DFT results

| Crystal | Space group | Theory | Remark | ΔHf [eV/atom] | experimental value |
|---|---|---|---|---|---|
| tetragonal Sr2Y2Sn2S | I4/mmm, No. 139 | DFT (r2SCAN) | - | -1.23 | - |
| monoclinic CdSnAs2 | Cm, No. 8 | MS-B86bl | doubtful: it includes the strain energy of another functional's geometry | -0.06 | CdSnAs2 (I-42d): formation enthalpy = -60.7 kJ/mol |
| LiSn | R-3m | DFT (r2SCAN) | - | -0.25 | LiSn (ζ): formation enthalpy = -70.2 kJ/mol, or -0.364 eV/atom |
| monazite EuPO4 | - | B3LYP | - | -2.92 | formation enthalpy = -1870 kJ/mol (powder, 298 K, oxide melt solution calorimetry) |
| tetragonal YCo2Si2 | I4/mmm, No. 139 | DFT (r2SCAN) | - | -0.76 | - |
| Pd5Cu2Au | Immm | DFT (r2SCAN) | - | -0.03 | - |
| rhombohedral Tl2U3NpO12 | R-3m, No. 166 | r2SCAN+U | - | -2.84 | - |
| tetragonal RbMnBi | P4/nmm, No. 129 | r2SCAN+rVV10 | - | -0.38 | - |
| orthorhombic NbWRu2Rh2 | Imm2, No. 44 | SevenNet-0 (machine-learned potential) | - | -0.12 | - |
| tetragonal Nb5RuSi2 | P-4m2, No. 115 | MACE-MPA-0 (machine-learned potential) | - | -0.41 | - |
| trigonal HfFe5S6 | P-31m, No. 162 | optPBE-vdW | not the ground state | -0.59 | - |
| SnNb3(PO4)6 | R3 | DFT (r2SCAN) | - | -2.52 | - |
| tetragonal Ca5Sb3F | I4/mcm, No. 140 | r2SCAN+rVV10 | - | -1.76 | - |
| RuPt4 | R-3m | DFT (r2SCAN) | - | 0.01 | - |
| rhombohedral Nb3Ru4In | R-3m, No. 166 | rMS-RPBEl | doubtful: it includes the strain energy of another functional's geometry | -0.26 | - |
| cubic Rb2NaRuF6 | Fm-3m, No. 225 | BEEF-vdW | doubtful: it includes the strain energy of another functional's geometry | -2.50 | - |